| Formula | Space group | System | Method | Remark | Result | experiment |
|---|---|---|---|---|---|---|
| Pt12In3Ga | P4/mmm | - | DFT (r2SCAN) | - | calculated energy gap 0.00 eV | - |
| PtAg14Au | Amm2 | - | DFT (r2SCAN) | - | maximum ρλ over the transport axes 13.2 ×10⁻¹⁶ Ω m² | - |
| silver(I) triflate | R-3 | - | r2SCAN+rVV10 | - | bulk modulus B 17 GPa | - |
| Al2CTe | P-4m2 | - | RPA@r2SCAN | - | ΔH_f -0.22 eV atom⁻¹ | - |
| Co3Ni (20-21) surface | P63/mmc | - | DFT (r2SCAN) | - | electron work function 4.77 eV | - |
| Ta2FeGa3 | P63/mmc | - | DFT (r2SCAN) | - | cell volume per atom 14.6 Å³/atom | - |
| Ba2Ag5Ga4 | C2/m | - | DFT (r2SCAN) | - | electric field gradient (EFG) V_zz at barium nuclei 4.28 ×10²¹ V/m²; electric field gradient asymmetry η at the barium nucleus 0.90; modulus of the barium nuclear quadrupole coupling e²Qq/h 24.4 MHz; highest ν_NQR(Ba) 13.8 MHz | - |
| ZrTiCu (100) surface | P4/nmm | film 7.6 angstroms in thickness | DFT-LDA | - | electron work function 3.83 eV | - |
| CoSnF6 | R-3 | temperature: 300 K | r2SCAN+U | - | median heat-carrier MFP 17 nm; v_median of heat-carrying phonons 2.8 km s⁻¹; median τ of heat-carrying phonons 6.2 ps | - |
| cubic pyrochlore Ca2Nb2O7(110)/orthorhombic GeSe(001) stack | - | - | r2SCAN+rVV10 | - | work of separation 0.691 J/m^2; shortest film–substrate distance 1.80 angstrom | - |
| Y2VO4(PO4) | I-4m2 | (310) surface plane, terminated by O (out of YVO2), with O, O, YP and O beneath, from the bulk band edges | DFT (r2SCAN) | - | surface electron affinity χ 4.43 eV | - |
| Sr2CmOsO6 | P21/c | Mössbauer hyperfine parameters of 189Os | DFT (r2SCAN) | - | Os Mössbauer isomer shift with respect to the ¹⁸⁹Ir source -0.01 mm/s | - |
| Li5BiO | P4/mmm | - | DFT (r2SCAN) | - | cell volume per atom 17.3 Å³/atom | - |
| phenakite (beryllium orthosilicate) | - | - | vdW-DF-cx | - | bulk modulus B 175 GPa | bulk modulus 212.8 GPa (isotropic average of measured elastic constants) |
| VCrP | Ima2 | - | DFT (r2SCAN) | - | K 153 GPa | - |
| CaLaNi4As4 | P4/mmm | - | hybrid DFT (HSE06) | - | lowest zone-center optical phonon frequency (negative if imaginary) 48.49 cm⁻¹ | - |
| B4N2PAs | P3m1 | at p = 12 GPa | DFT (PBEsol) | - | lowest zone-center optical phonon frequency (negative if imaginary) 129.4 cm⁻¹ | - |
| TiPt5P | P4/mmm | - | DFT (r2SCAN) | - | G 68.8 GPa; tensile modulus 188 GPa; Poisson coefficient 0.37; density 16.5 g/cm³; K 240 GPa; universal anisotropy index A^U 0.63 | - |
| Nb4Co3PtGe4 | Pm | - | DFT (r2SCAN) | - | mean interatomic distance between cobalt and its 12 nearest neighbouring atoms 2.702 angstrom; mean interatomic distance between platinum and its 12 nearest neighbouring atoms 2.764 angstrom | - |
| Mg8RhPd2 | Immm | - | DFT (r2SCAN) | - | mean Bader atomic volume of magnesium 7.2 Å³; mean Bader atomic volume of rhodium 52.4 Å³; mean Bader atomic volume of palladium 45.0 Å³ | - |
| Lu3B5O12 | Pmna | Si(B), Wyckoff position 4h (0, 0.46, 0.15), at the chemical potential limit most favourable to the defect | r2SCAN with HSE06 band edges | further charges may be stable | formation energy (E_F = E_g/2) 0.19 eV | - |
| Cs2PdTe2 | C2/m | - | DFT (PBEsol) | - | cell volume per atom 37.2 Å³/atom | - |
| Cu2In2Te3S | C2 | - | HSE06+SOC | - | Seebeck coefficient at zero doping and 600 K with 1/τ(E) ∝ DOS(E) -720 uV/K; Seebeck coefficient at zero doping and 900 K with 1/τ(E) ∝ DOS(E) -480 uV/K | - |
| CaLa2Ru6P6 | Immm | - | DFT (r2SCAN) | - | CIELAB lightness L* 72; a* value 2; CIE b* -3; metric chroma C*_ab 3 | - |
| C4H6O2 | P21/c | - | rVV10 | - | calculated energy gap 4.77 eV | - |
| Y7Ru6Sn23 | P-3m1 | - | DFT (r2SCAN) | - | ΔH_f -0.48 eV atom⁻¹ | - |
| palladium(II) iodate | Pbca | V(O), 8c position, (x, y, z) = (0.18, -0.01, 0.45) | hybrid DFT (HSE06) | - | (-/0) acceptor level above the valence band 2.02 eV; (-/0) acceptor level below the conduction band 0.83 eV | - |
| LaAuGaAl2 | Imm2 | - | DFT (r2SCAN) | - | ratio of absorption cross-section to particle volume for a small sphere suspended in water at wavelengths of 400 to 700 nm 13 μm²/μm³; ratio of absorption cross-section to particle volume for a small sphere suspended in water at wavelengths of 700 to 1350 nm 4.3 μm²/μm³ | - |
| Hf2Ti4In3 | C2/m | - | DFT (r2SCAN) | - | net magnetic moment μ 0.00 μB/atom | - |
| YCuS2 | P21/c | - | DFT (r2SCAN) | - | ΔH_f -1.60 eV atom⁻¹ | - |
| Hf4Ta2Al3C3 | C2/c | - | DFT (r2SCAN) | - | N_5d(E_F) of Hf in states/(eV·Hf atom) 0.40; N_5d(E_F) of Ta in states/(eV·Ta atom) 0.50; N_3p(E_F) of Al in states/(eV·Al atom) 0.12; N_2p(E_F) of C in states/(eV·C atom) 0.039 | - |
| HfNbNiP | P21/m | - | DFT (r2SCAN) | - | bulk modulus B 198 GPa | - |